According to r2SCAN, W$_{2}$FePt (space group I4/mmm, tetragonal) has a reflectivity at 450 nm of 59 %, a reflectivity at 550 nm of 59 %, a reflectivity at 633 nm of 63 % and a reflectivity at 650 nm of 64 %. According to r2SCAN, Ni5Fe4S4 (space group I4/m) has a shear elastic modulus of 47 GPa and a Young's modulus E of 121 GPa. At the r2SCAN level, U2Ni3Al (space group P63/mmc) (remark: doubtful) shows a stiffness matrix element C44 of 56.65 GPa, a ν (Hill average) of 0.309, a v$_{L}$ (polycrystal) of 4.256 km s⁻¹, an aggregate shear-wave velocity V$_{S}$ of 2.237 km s⁻¹ and an elastic-constant Debye temperature T$_{D}$ of 301.1 K. At the optB86b-vdW level, AlB2-type vanadium diboride (space group P6/mmm, hexagonal) shows a compression modulus of 288 GPa. Experiment gives VB2 (P6/mmm) a bulk modulus of 262 GPa (high-pressure X-ray diffraction). According to r2SCAN, SrY$_{3}$Pt$_{8}$ (space group P3m1, trigonal) has a reflectivity at 450 nm of 53 %, a reflectivity at 550 nm of 52 %, a reflectivity at 633 nm of 54 % and a reflectivity at 650 nm of 55 %. At the r2SCAN level, TiW$_{3}$ (space group Immm, orthorhombic) shows a σ$_{abs}$/V for a small spherical nanoparticle in water at λ = 400–700 nm of 11 μm²/μm³ and a σ$_{abs}$/V for a small spherical nanoparticle in water at λ = 700–1350 nm of 3.8 μm²/μm³. According to r2SCAN, CuAu-ordered In$_{0.5}$Ga$_{0.5}$P has a minimum Ga–P interatomic distance of 2.39 angstrom and a minimum In–P interatomic distance of 2.53 angstrom. At the r²SCAN+D3(BJ) level, Sc$_{5}$Ag$_{4}$Cd (space group P4/mmm, tetragonal) shows a density of states within about 0.2 eV of the Fermi energy of 0.740 states/eV per atom. At the r2SCAN level, Ni20AlB14 (space group Fm-3m) shows a bare conduction-electron plasma energy E$_{p}$ of 2.38 eV, a plasmonic FOM (−Re ε/Im ε) at 633 nm of 0.26, a solar absorptance α$_{s}$ (opaque) of 40 %, a daylight transmission at 10 nm thickness of 30 % and an average interband ε₂ between 800 and 2500 nm of 47. At the r²SCAN+rVV10 shifted to the HSE06 gap level, C12H12CuN12 (space group C2/c) shows a calculated absorption onset relative to the band gap of 0.01 eV, a photon energy hν at the 10 per micron onset of direct absorption of 3.32 eV, a linear absorption coefficient (direct transitions, 589 nm) of 0.00 per μm and a limiting efficiency of a 0.5-micrometre-thick solar cell based on the direct absorption spectrum of 5.0 %. At the r2SCAN level, LiRa$_{2}$ReO$_{6}$ (space group Fm$\bar{3}$m, cubic) shows a volume of 14.2 Å^3/atom. According to r2SCAN, Sc$_{4}$Ir$_{2}$Al (space group R$\bar{3}$m, rhombohedral) has a mean Bader charge on scandium atoms of 1.51 e, a mean Bader charge on iridium atoms of -2.86 e and a mean Bader charge on aluminum atoms of -0.30 e. At the HSE06 level, the V$_{\mathrm{Si}}$–P$_{\mathrm{Si}}$ center in zirconium silicate (space group I4$_{1}$/amd, tetragonal) (remark: P_Si–v_Si can rearrange into a lower defect; the host may rearrange around v_Si(-1); v_Si can rearrange into a lower defect) shows a complex binding energy for (P$_{\mathrm{Si}}$-V$_{\mathrm{Si}}$)$^{×}$ formed from P$_{\mathrm{Si}}^{•}$ + V$_{\mathrm{Si}}$′ (positive if bound) of 0.09 eV. At the HSE06+D3(BJ) level, a freestanding sheet of TaSn$_{3}$S$_{4}$Se$_{4}$ (space group Pm, monoclinic) (thickness of 3 layers) (remark: doubtful) shows a density of states within about 0.2 eV of the Fermi energy of 0.181 states/eV per atom. According to r²SCAN+SOC, electrons in SrInAs (space group Pnma) (remark: The undoped crystal's own electrons and holes change the coefficient by 10 μV/K or more up to 10²⁰ per cm³ at 300 K, up to 10²¹ at 600 K and up to 10²¹ at 900 K, and the second set's often at heavier doping and lower temperature too. Those values hang on the overlap, and on giving electrons and holes the same relaxation time. r2SCAN can close a real gap. HSE06 gives these bands no gap) has a Seebeck coefficient α for a doping density of 1e+18/cm³ at 600 K of -7 μV K⁻¹, a Seebeck coefficient α for a doping density of 1e+19/cm³ at 600 K of -8 μV K⁻¹, a Seebeck coefficient α for a doping density of 1e+20/cm³ at 600 K of -16 μV K⁻¹ and a Seebeck coefficient α for a doping density of 1e+21/cm³ at 600 K of -42 μV K⁻¹. According to HSE06, KYIn2I6 (space group R3) has a formation enthalpy of -1.26 eV/atom.